Computed values

Task: estimate the HSE06 result for Hg2UO4 (R-3m, no. 166).
Answer: calculated bandgap energy 2.6 eV

Q: What does PBEsol give for rhodium dioxide (P42/mnm, no. 136)?
A: The V/N is 10 A^3/atom.

In experiments on SnS (Pnma), the volume is 24.19 Å³/atom (diffraction).
Task: estimate the r²SCAN+rVV10 result for SnS (Pmn21).
Answer: V/N 27 A^3/atom

Task: estimate the PBEsol result for TiNbN2 (P-6m2, no. 187) (in the unit cell of TiMoN2).
Answer: average nearest-neighbor distance 2.134 angstrom and mean Nb-site bond distance (CN = 6) 2.166 angstrom

Task: estimate the r2SCAN result for TiNbSbO6 (Cc).
Answer: crystal density 5.35 g cm⁻³, ΔE vs. competing phases 10 meV/atom and atomization energy per atom 6.05 eV/atom

Q: What does r2SCAN give for K2BaPb (Pmmn, no. 59)?
A: The calculated bandgap energy is 0.0 eV.

Q: What does r²SCAN+D4 give for N2S3Cl (P-1, no. 2)?
A: The total magnetic moment per atom is 0.0 μB/atom.

In the lab, Ba3Lu4O9 (R3) shows a band gap of 5.64 eV (powder, diffuse reflectance).
Q: What does DD-r²SCANH with spin-orbit coupling give for Ba3Lu4O9 (R3, no. 146)?
A: The calculated bandgap energy is 6.1 eV.

Experiment gives ZrPtGe (Pnma) a volume of 16.91 Å³/atom (295 K, diffraction).
Q: What does PBEsol give for ZrPtGe (F-43m, no. 216)?
A: The V/N is 19 A^3/atom.

Task: estimate the PBEsol result for ordered Hf0.75Ti0.25C (Pm-3m, no. 221).
Answer: bulk modulus 254 GPa

Task: estimate the PBE result for HfZrCAs (P4/mmm, no. 123).
Answer: V/N 17 A^3/atom

Q: What does r2SCAN give for Y2MgNi2 (P4/mbm, no. 127)?
A: The crystal density is 5.25 g cm⁻³, the ΔE vs. competing phases is 5 meV/atom, the atomization energy per atom is 4.17 eV/atom and the DOS at the Fermi level is 0.72 per eV per atom.